Computed values

Ba₂TmCu₃O₆ (P4/mmm, #123) by r2SCAN meta-GGA → shear modulus 48.4 GPa, Young's modulus 126 GPa, Poisson ratio 0.30, density 6.97 g/cm³, hydrostatic bulk modulus 96.3 GPa, universal anisotropy index 1.7
NaDyS2 (R-3m), at 600 K by r2SCAN meta-GGA → frequency below which heat is carried in 100 nm grains (50%) 74 cm-1, frequency below which heat is carried in 100 nm grains (90%) 143 cm-1
Ba8PtAu2Zn (P2/m) by r2SCAN meta-GGA → field gradient's asymmetry (Zn) 0.98, quadrupole coupling size (Zn) 5.27 MHz, highest NQR line (Zn) 1.40 MHz
TiNiCo5 (P4/mmm), on the lattice of TiNiPt5 by WC (remark: doubtful) → density of states within about 0.2 eV of the Fermi level 1.642 states/eV per atom, spin polarisation near the Fermi level -82.97 %, largest spin moment on one atom 1.661 μB
CsRbSe5 (P212121) by r2SCAN+rVV10 → largest acousto-optic figure of merit for longitudinal sound 949.17 10⁻¹⁵ s³/kg, largest Brillouin figure n⁷p²/ρv 5089.5 10⁻⁹ m² s/kg, change of the mean refractive index with pressure 142.15 10⁻³ per GPa, largest stress-optic coefficient 164.6 per TPa
HgMnTc₂O₈ (P3̄m1, #164) by HSE06 hybrid DFT → calculated band gap 1.95 eV
wurtzite beryllium telluride, Sb on the Te site by r2SCAN+rVV10, against HSE06's band edges → defect's acceptor level, above the valence-band top 0.27 eV, defect's deepest level, from the nearer band edge 0.27 eV, peak energy of the acceptor's emission 2.49 eV, defect's classical barrier to capture 11.26 eV
InₓGa₁₋ₓP (x = 0.369) (F4̄3m, #216), randomly mixed alloy by HSE06 hybrid DFT → calculated band gap 2.16 eV
perovskite CaZrS3 (Pnma) by DD-r2SCANH with spin-orbit coupling → excess of the least direct gap over the band gap by DD-r2SCANH 0.00 eV
TiVIn₂ (P4/mmm, #123) by r2SCAN with spin–orbit coupling → magnetic anisotropy constant 0.28 MJ/m³, magnetic anisotropy energy 0.13 meV per magnetic atom
LuRuGe (Pnma, #62) by r2SCAN meta-GGA → volume 17.8 Å³ per atom [expt.: volume 17.81 Å³/atom (diffraction)]
wurtzite aluminum nitride (P6₃mc, #186), pair made of Ga on the Al site and O on the N site by r2SCAN meta-GGA → binding energy (positive if they attract) (Ga_Al(0) + O_N(+1) → Ga_Al–O_N(+1)) 0.00 eV, binding energy (positive if they attract) (Ga_Al(0) + O_N(-1) → Ga_Al–O_N(-1)) 1.26 eV
Au₇Ag₅ (C2/m, #12), (010) surface plane, 8.6 Å film by BEEF-vdW (remark: doubtful) → density of states within about 0.2 eV of the Fermi level 0.339 states/eV per atom
NaTl(SO₄)₂ (C2/m, #12) by r2SCAN meta-GGA → nearest neighbours (S–O) 1.44 Å, nearest neighbours (Tl–O) 2.23 Å, nearest neighbours (Na–O) 2.31 Å
Y5Rh4Ge10 (P4/mbm) by r2SCAN meta-GGA → elastic constant (C11) 207 GPa, elastic constant (C12) 66.9 GPa, elastic constant (C13) 74.1 GPa, elastic constant (C33) 199 GPa, elastic constant (C44) 45.0 GPa, elastic constant (C66) 62.7 GPa
Fr₂MnF₄ (I4/mmm, #139) by r2SCAN+U → Neel temperature 26 K, mean field temperature 62 K, Curie Weiss temperature -64 K, magnon bandwidth 6.4 meV, fastest magnon speed 3.0 km/s